When AgZn2In2 intermetallic (P4/mbm) is calculated with r2SCAN, the reflectance at 450 nm is 86 %, the reflectance at 550 nm is 84 %, the reflectance at 633 nm is 85 % and the reflectance at 650 nm is 86 %.
When conduction electrons in Cu2Ga2SeTe3 (C2) is calculated with HSE06 with spin–orbit coupling, the absolute Seebeck coefficient S(T = 600 K) at doping level N = 1e+18 cm⁻³ is -393 uV/K, the absolute Seebeck coefficient S(T = 600 K) at doping level N = 1e+19 cm⁻³ is -231 uV/K and the absolute Seebeck coefficient S(T = 600 K) at doping level N = 1e+20 cm⁻³ is -126 uV/K.
We ran HSE06 with spin–orbit coupling on electrons in ZrSnO3 (R-3) and found that its absolute Seebeck coefficient S(T = 600 K) at doping level N = 1e+18 cm⁻³ is -768 uV/K, its absolute Seebeck coefficient S(T = 600 K) at doping level N = 1e+19 cm⁻³ is -570 uV/K, its absolute Seebeck coefficient S(T = 600 K) at doping level N = 1e+20 cm⁻³ is -371 uV/K and its absolute Seebeck coefficient S(T = 600 K) at doping level N = 1e+21 cm⁻³ is -172 uV/K.
When B1 OZn is calculated with r2SCAN, the average volume per atom is 10 Å³ per atom. Measurements on OZn (P63mc) find a volume of 11.80 Å³/atom (diffraction).